Computed values

| Compound | Space group | Method | Result | measured |
|---|---|---|---|---|
| rock-salt EuS | Fm-3m | r²SCAN | polycrystalline shear modulus G 41.4 GPa; Young's modulus of a randomly oriented polycrystal 99.6 GPa; Poisson's ratio (polycrystalline average) 0.202; elastic stiffness coefficient c$_{11}$ 144 GPa; elastic stiffness coefficient c$_{12}$ 11.8 GPa; elastic stiffness coefficient c$_{13}$ 11.8 GPa | C11 = 130 GPa (ultrasonic velocity), C12 = 11 GPa (cubic, 77 K) |
| LiCrGe$_2$O$_6$ pyroxene | - | BEEF-vdW | polycrystalline shear modulus G 54.6 GPa; Young's modulus of a randomly oriented polycrystal 137 GPa; Poisson's ratio (polycrystalline average) 0.253; elastic stiffness coefficient c$_{11}$ 175 GPa; elastic stiffness coefficient c$_{12}$ 76.3 GPa; elastic stiffness coefficient c$_{13}$ 61.7 GPa | - |
| monticellite (calcium magnesium orthosilicate) | Pnma | PBE | polycrystalline shear modulus G 53.8 GPa; Young's modulus of a randomly oriented polycrystal 137 GPa; Poisson's ratio (polycrystalline average) 0.270; elastic stiffness coefficient c$_{11}$ 143 GPa; elastic stiffness coefficient c$_{12}$ 70.3 GPa; elastic stiffness coefficient c$_{13}$ 54.2 GPa | shear modulus = 55.2 GPa (monticellite (olivine), single crystal, 298 K, isotropic average) |
| manganese bismuth telluride (Bi$_2$MnTe$_4$) | R$\bar{3}$m | vdW-DF2 | polycrystalline shear modulus G 11.7 GPa; Young's modulus of a randomly oriented polycrystal 30.2 GPa; Poisson's ratio (polycrystalline average) 0.292; elastic stiffness coefficient c$_{11}$ 48.7 GPa; elastic stiffness coefficient c$_{12}$ 22.6 GPa; elastic stiffness coefficient c$_{13}$ 14.8 GPa | - |
| carobbiite (potassium fluoride) | - | HSE06 | polycrystalline shear modulus G 17.8 GPa; Young's modulus of a randomly oriented polycrystal 45.0 GPa; Poisson's ratio (polycrystalline average) 0.264; elastic stiffness coefficient c$_{11}$ 65.5 GPa; elastic stiffness coefficient c$_{12}$ 14.9 GPa; elastic stiffness coefficient c$_{13}$ 14.9 GPa | shear modulus = 16.4 GPa, Young's modulus = 42.58 GPa (NaCl structure, polycrystal, 298 K, Voigt-Reuss-Hill average of single-crystal constants, from single-crystal elastic constants), Poisson's ratio = 0.274 (298 K), C11 = 65.8 GPa (rock salt, single crystal), C12 = 15 GPa (cubic, single crystal, 298 K) |
| ScF3 | Pm-3m | SCAN | polycrystalline shear modulus G 46.3 GPa; Young's modulus of a randomly oriented polycrystal 121 GPa; Poisson's ratio (polycrystalline average) 0.305; elastic stiffness coefficient c$_{11}$ 275 GPa | - |
| cubic Laves phase CaAl$_2$ | - | PBEsol | polycrystalline shear modulus G 43.5 GPa; Young's modulus of a randomly oriented polycrystal 105 GPa; Poisson's ratio (polycrystalline average) 0.206; elastic stiffness coefficient c$_{11}$ 118 GPa; elastic stiffness coefficient c$_{12}$ 30.3 GPa; elastic stiffness coefficient c$_{13}$ 30.3 GPa | Young's modulus = 85.5 GPa (nanoindentation), C11 = 97 GPa |
| YAG (yttrium aluminum garnet) | Ia$\bar{3}$d | BLYP | polycrystalline shear modulus G 102 GPa; Young's modulus of a randomly oriented polycrystal 252 GPa; Poisson's ratio (polycrystalline average) 0.240; elastic stiffness coefficient c$_{11}$ 290 GPa; elastic stiffness coefficient c$_{12}$ 97.1 GPa; elastic stiffness coefficient c$_{13}$ 97.1 GPa | shear modulus = 114 GPa (garnet), Young's modulus = 280 GPa (garnet, 300 K), Poisson's ratio = 0.25 (garnet, single crystal, laser rod material), C11 = 334 GPa (295 K), C12 = 113 GPa (cubic) |
| pyrite-type nickel disulphide | - | BLYP | polycrystalline shear modulus G 39.0 GPa; Young's modulus of a randomly oriented polycrystal 99.4 GPa; Poisson's ratio (polycrystalline average) 0.275; elastic stiffness coefficient c$_{11}$ 110 GPa; elastic stiffness coefficient c$_{12}$ 55.3 GPa; elastic stiffness coefficient c$_{13}$ 55.3 GPa | - |
| galena (PbS) | Fm-3m | LAK | polycrystalline shear modulus G 29.7 GPa; Young's modulus of a randomly oriented polycrystal 74.9 GPa; Poisson's ratio (polycrystalline average) 0.263; elastic stiffness coefficient c$_{11}$ 117 GPa; elastic stiffness coefficient c$_{12}$ 20.4 GPa; elastic stiffness coefficient c$_{13}$ 20.4 GPa | shear modulus = 27.9 GPa (isotropic average of measured elastic constants), Young's modulus = 84 GPa (cubic, polycrystal, 293 K, isotropic average from single-crystal data), Poisson's ratio = 0.267 (isotropic-solid value), C11 = 127 GPa (rock salt, 300 K), C12 = 29.8 GPa (300 K) |
| CeRhAs | Pnma | r²SCAN | polycrystalline shear modulus G 34.0 GPa; Young's modulus of a randomly oriented polycrystal 92.6 GPa; Poisson's ratio (polycrystalline average) 0.360; elastic stiffness coefficient c$_{11}$ 127 GPa; elastic stiffness coefficient c$_{12}$ 55.6 GPa; elastic stiffness coefficient c$_{13}$ 87.9 GPa | - |
| beta-HfB$_2$O$_5$ | - | LDA | polycrystalline shear modulus G 151 GPa; Young's modulus of a randomly oriented polycrystal 376 GPa; Poisson's ratio (polycrystalline average) 0.246; elastic stiffness coefficient c$_{11}$ 425 GPa; elastic stiffness coefficient c$_{12}$ 156 GPa; elastic stiffness coefficient c$_{13}$ 118 GPa | - |
| theta-CuAl2 | I4/mcm | r2SCAN+D3 | polycrystalline shear modulus G 46.5 GPa; Young's modulus of a randomly oriented polycrystal 124 GPa; Poisson's ratio (polycrystalline average) 0.329; elastic stiffness coefficient c$_{11}$ 205 GPa; elastic stiffness coefficient c$_{12}$ 86.4 GPa; elastic stiffness coefficient c$_{13}$ 70.5 GPa | shear modulus = 41.4 GPa (4.2 K, ultrasonic pulse-echo), Young's modulus = 105 GPa (body-centred tetragonal), Poisson's ratio = 0.34 |
| ErPdSb | F$\bar{4}$3m | MS2 | polycrystalline shear modulus G 52.1 GPa; Young's modulus of a randomly oriented polycrystal 134 GPa; Poisson's ratio (polycrystalline average) 0.285; elastic stiffness coefficient c$_{11}$ 166 GPa; elastic stiffness coefficient c$_{12}$ 72.2 GPa; elastic stiffness coefficient c$_{13}$ 72.2 GPa | Young's modulus = 123 GPa (half-Heusler, polycrystal, PEM) |
| paraelectric antimony sulfide iodide | - | SCAN | polycrystalline shear modulus G 12.2 GPa; Young's modulus of a randomly oriented polycrystal 29.7 GPa; Poisson's ratio (polycrystalline average) 0.217; elastic stiffness coefficient c$_{11}$ 23.8 GPa; elastic stiffness coefficient c$_{12}$ 6.2 GPa; elastic stiffness coefficient c$_{13}$ 9.0 GPa | - |
| rhenium tetraboride (ReB$_4$) | P6$_3$/mmc | optB88-vdW | polycrystalline shear modulus G 211 GPa; Young's modulus of a randomly oriented polycrystal 513 GPa; Poisson's ratio (polycrystalline average) 0.218; elastic stiffness coefficient c$_{11}$ 555 GPa; elastic stiffness coefficient c$_{12}$ 119 GPa; elastic stiffness coefficient c$_{13}$ 122 GPa | - |